GaVO3 [Pnma]
functional: r2SCAN+U
stiffness matrix element C11: 451 GPa
stiffness matrix element C12: 129 GPa
stiffness matrix element C13: 146 GPa
stiffness matrix element C22: 249 GPa
stiffness matrix element C23: 131 GPa
stiffness matrix element C33: 354 GPa

tetragonal Ga₂SiS [I4̄2d], native silicon interstitial
functional: DFT-HSE06
remark: further charges may be stable
(1+/2+) defect level above the top of the valence band: 0.65 eV
(1+/2+) defect level below the bottom of the conduction band: 1.47 eV
(0/1+) defect level above the top of the valence band: 1.03 eV
(0/1+) defect level below the bottom of the conduction band: 1.09 eV
(2−/0) defect level above the top of the valence band: 1.49 eV
(2−/0) defect level below the bottom of the conduction band: 0.63 eV

amorphous Te₀.₄₅Ge₀.₄Se₀.₁₅
functional: r2SCAN with HSE06's shift
remark: a learned potential made the glass; this method failed a lab check: Tauc gap, between like materials
calculated optical band gap (Tauc): 0.502 eV

rhombohedral Mn₃CSb [R3̄m]
functional: DFT-r2SCAN
largest site-resolved magnetic moment: 3.11 Bohr magnetons
Js: 0.00 T
abs((N_↑ − N_↓)/(N_↑ + N_↓)) at EF: 0.00 %
energy by which FM order is favored over the best competing order: -185.2 meV per magnetic atom

monoclinic Ca₂Bi₂O₇ [C2/m], lattice fixed to that of Ca₂V₂O₇
functional: M05
calculated electronic band gap: 3.34 eV

Y5AlSi5 [Cmcm]
functional: DFT-r2SCAN
interband ε2 at 0.5 eV: 55
interband ε2 at 0.75 eV: 24
interband ε2 at 1 eV: 17
interband ε2 at 1.25 eV: 14
interband ε2 at 1.5 eV: 16
interband ε2 at 2 eV: 18

L12 NiAu3 [Pm-3m]
functional: revTPSS
volume: 15.4 Å3/atom

tetragonal Ba₂IrAuC [P4/mmm]
functional: DFT-r2SCAN
Ba 5d PDOS at EF (states/eV/Ba atom): 0.63
Ir 5d PDOS at EF (states/eV/Ir atom): 0.34
Au 5d PDOS at EF (states/eV/Au atom): 0.027
C 2p PDOS at EF (states/eV/C atom): 0.36

orthorhombic GdCuSnSe₃ [Cmcm]
functional: DFT-r2SCAN
shortest Cu–Se bond length: 2.44 Å
shortest Gd–Se bond length: 2.89 Å
shortest Sn–Se bond length: 3.05 Å

monoclinic B₆As₅Sb [Pm], neutral arsenic vacancy (site 1 of 5), supercell of 48 atoms
functional: DFT-r2SCAN
net μ_spin per cell: 1 Bohr magnetons
maximum spin magnetic moment on a single atom: 0.300 Bohr magnetons

NiSbTe [Pmn21]
functional: DFT-r2SCAN
absorption cross section per particle volume (C_abs/V) for a small sphere immersed in water, 400 to 700 nm: 12 μm²/μm³
absorption cross section per particle volume (C_abs/V) for a small sphere immersed in water, 700 to 1350 nm: 5.3 μm²/μm³

amorphous Te₀.₅₂Ge₀.₃Sb₀.₁₈
functional: r2SCAN+rVV10
remark: a learned potential made the glass
constant-volume specific heat (harmonic approximation, 100 K): 0.184 J/(g K)
constant-volume specific heat (harmonic approximation, 150 K): 0.205 J/(g K)
constant-volume specific heat (harmonic approximation, 200 K): 0.214 J/(g K)
constant-volume specific heat (harmonic approximation, 250 K): 0.218 J/(g K)
constant-volume specific heat (harmonic approximation, 300 K): 0.221 J/(g K)
constant-volume specific heat (harmonic approximation, 400 K): 0.223 J/(g K)

4Hb-TaS₂
functional: rev-vdW-DF2
electronic density of states near the Fermi level (within about 0.4 eV): 0.525 states/eV per atom

triclinic Co₃Cr₄(PO₄)₆ [P1̄], at T = 600 K
functional: r2SCAN+U
phonon frequency at which cumulative κ_lat reaches 50% of the total: 72 1/cm
phonon frequency at which cumulative κ_lat reaches 90% of the total: 229 1/cm

monoclinic P₂Te₃O₁₁ [P2₁/c]
functional: r2SCANh
volume: 14.0 Å3/atom
expt.: volume = 13.78 Å³/atom (diffraction)

orthorhombic FeWO₃F₂ [Cmcm]
functional: r2SCAN+U
compression modulus: 102 GPa

ZnCr2N3 [Immm]
functional: DFT-r2SCAN
magnetic moment: 0.00 μB per atom

tetragonal PbCmV₂O₈ [I4̄m2]
functional: DFT-r2SCAN
volume: 14.2 Å3/atom

hexagonal KAs₄O₆I [P6/mmm]
functional: r2SCAN+rVV10
vib. free energy (50 K): 57 meV atom⁻¹
vib. free energy (100 K): 53 meV atom⁻¹
vib. free energy (200 K): 38 meV atom⁻¹
vib. free energy (298 K): 14 meV atom⁻¹
vib. free energy (600 K): -96 meV atom⁻¹
vib. free energy (1000 K): -298 meV atom⁻¹

orthorhombic Cr₃PtB₃ [Cmcm]
functional: DFT-r2SCAN
calculated SOC-corrected band gap: 0.00 eV

tetragonal MgCuGe [P4/nmm]
functional: phonons alone in r2SCAN, at 300 K
electron MFP at 300 K from r²SCAN: 14.7 nm

tetragonal SrZnSbH [P4/nmm], 121Sb Mössbauer parameters
functional: DFT-r2SCAN
Sb isomer shift δ (vs. InSb): 0.90 mm/s
eQV_zz(Sb): -0.42 mm/s
Vzz(Sb): 0.97 ×10²¹ V/m²
asymmetry parameter of the electric field gradient at Sb: 0.00

baddeleyite-type HfO₂, pair made of carbon replacing oxygen and interstitial fluorine
functional: DFT-HSE06
remark: C_O–F_i(+5) can rearrange into a lower defect; C_O–F_i(+5) may not be converged; C_O–F_i can rearrange into a lower defect; the host may rearrange around C_O(+6); C_O(+6) may not be converged; F_i(+1) can rearrange into a lower defect; F_i can rearrange into a lower defect
binding energy Eb for Fermi level at the host's own trapped hole's level (positive if bound): -0.08 eV

orthorhombic CaMg₁₄NiO₁₆ [Pmmm], at T = 600 K
functional: r2SCAN+U
median phonon MFP for thermal transport: 79 nm
median group speed of heat-conducting phonon modes: 5.8 km/s
τ_median of heat-conducting phonons: 14 ps